DFT results

Crystal	Symmetry	Case	Theory	Remark	Result	measured
cubic Ti2TaSn	Fm-3m	-	DFT-r2SCAN	-	formation enthalpy -0.2 eV per atom	-
orthorhombic CaTi3O7	Pnma	-	DFT-r2SCAN	-	volume 13 Å³/atom	-
hexagonal Tb3Co11B4	P6/mmm	-	DFT-r2SCAN	-	energy above the convex hull 41 meV per atom; ρ_calc 9.14 g/cc; total magnetic moment without the 4f contribution 10.32 μB per formula unit	-
monoclinic InBiS2	C2/m	-	DFT-HSE06	-	theoretical VBM–CBM gap 0.0 eV	-
orthorhombic CuSe3Br	Pmna	-	DFT (LDA)	-	unit-cell edge length a 14.085 angstrom; b lattice parameter 4.376 angstrom; lattice constant c 7.478 angstrom	a = 14.363, b = 4.488, c = 7.696 Å (diffraction, on the paper's own axes)
hexagonal Ti2NbAlB8	P6/mmm	-	DFT-r2SCAN	-	3d-projected local density of states at the Fermi level per eV per titanium atom 0.65; 4d-projected local density of states at the Fermi level per eV per niobium atom 0.65; 3p-projected local density of states at the Fermi level per eV per aluminum atom 0.020; 2p-projected local density of states at the Fermi level per eV per boron atom 0.070	-
In2Ga3AlAs6	Pmm2	-	DFT-r2SCAN	-	lowest ω_opt(Γ) (< 0 if imaginary) 48.30 cm-1; orientation-averaged phonon thermal conductivity at 300 K 17.80 W m-1 K-1; isotropic average of the lattice thermal conductivity tensor at 300 K in the absence of isotopic disorder 17.91 W m-1 K-1	-
monoclinic CaAuScSe3	P21/m	-	DFT-r2SCAN	-	per-atom electron population of the occupied Au(5d) states 9.6; normalized first moment of the occupied Au 5d projected density of states about EF -4.59 eV; per-atom electron population of the occupied Sc(3d) states 1.7; per-atom electron population of the occupied Se(4p) states 4.9; normalized first moment of the occupied Se 4p projected density of states about EF -3.21 eV	-
rhombohedral calcium iridate (CaIrO3)	R-3c	-	DFT-HSE06	-	theoretical band gap in one spin channel 2.86 eV	-
cubic RbSrRhF6	F-43m	-	PET-MAD-S 1.6 (machine-learned potential)	without LO-TO splitting	highest Γ-point phonon frequency 549 cm-1	-
monoclinic ZnFeSi2O6	C2/c	absolute temperature 600 K	r2SCAN+U	-	Λ_median of heat-carrying phonons 9.7 nm; median group speed of heat-conducting phonon modes 3.1 km s⁻¹; median τph (heat carriers) 3.1 ps	-
hexagonal YbCuSi	P63/mmc	-	DFT-r2SCAN	-	Yb spin moment magnitude (with SOC) 0.26 μB	-
La2NiCu3	Pmm2	-	DFT-r2SCAN	-	5d-projected local density of states at the Fermi level per eV per lanthanum atom 1.15; 4f-projected local density of states at the Fermi level per eV per lanthanum atom 0.11; 3d-projected local density of states at the Fermi level per eV per nickel atom 0.44; 3d-projected local density of states at the Fermi level per eV per copper atom 0.087	-
hexagonal V2RhC(11-20) slab	P63/mmc	7.1 Å thick layer	SOGGA	-	work function Φ 4.0 eV	-
rhombohedral Mg2Pd3In2	R-3m	-	DFT-r2SCAN	-	first-neighbor distance r(Pd–In) 2.69 angstrom; first-neighbor distance r(Mg–Pd) 2.73 angstrom	-
orthorhombic In2GeTe4	Cmc21	-	r2SCAN+rVV10	-	net magnetic moment μ 0.0 μB/atom	-
cubic Ra2BiIrO6	Fm-3m	-	DFT-r2SCAN	-	6d-projected local density of states at the Fermi level per eV per radium atom 0.069; 6s-projected local density of states at the Fermi level per eV per bismuth atom 0.001; 6p-projected local density of states at the Fermi level per eV per bismuth atom 0.046; 5d-projected local density of states at the Fermi level per eV per iridium atom 1.87; 2p-projected local density of states at the Fermi level per eV per oxygen atom 0.22	-
orthorhombic K2SnO2	P212121	-	DFT-r2SCAN	-	highest polar LO phonon frequency 624 cm-1	-
orthorhombic iron(II) oxide (FeO)	Immm	-	r2SCAN+U	-	ρ_calc 5.84 g/cc	FeO (wüstite, NaCl type, Fm-3m): density = 5.7 g/cm³ (iron-deficient Fe1-xO)
tetragonal CaPdAl6	P4/mmm	-	DFT-r2SCAN	metallic, and in good metals electrons carry most of the heat	κel at 300 K from the Wiedemann–Franz relation 61 W m-1 K-1; B/G 1.93; longitudinal speed of sound 6.43 km s⁻¹; shear-wave speed cs 3.56 km s⁻¹; mean acoustic wave velocity 3.97 km s⁻¹; Debye temperature θD 440 K; minimum lattice thermal conductivity 1.0 W m-1 K-1	-
tetragonal RuFe2ZnC	P4/mmm	-	DFT-PBEsol	-	B0 232 GPa	-
tetragonal BeCN2	I-42d	Li substituting for Be (LiBe)	DD-RSH-CAM	-	acceptor level (0/−1) above Ev 1.59 eV; acceptor level (0/−1) below Ec 5.66 eV	-
monoclinic Ba5Pb4SbO15	C2/m	-	DFT-r2SCAN	-	formation enthalpy -2.0 eV per atom	-
cubic LaRhP	P213	-	DFT-r2SCAN	-	Vzz(La) 0.83 ×10²¹ V/m²; EFG asymmetry (La) 0.00; magnitude of e²qQ/h at the La site 4.12 MHz; maximum lanthanum nuclear quadrupole resonance (NQR) frequency 0.883 MHz; Vzz(Rh) 9.13 ×10²¹ V/m²; EFG asymmetry (Rh) 0.00	-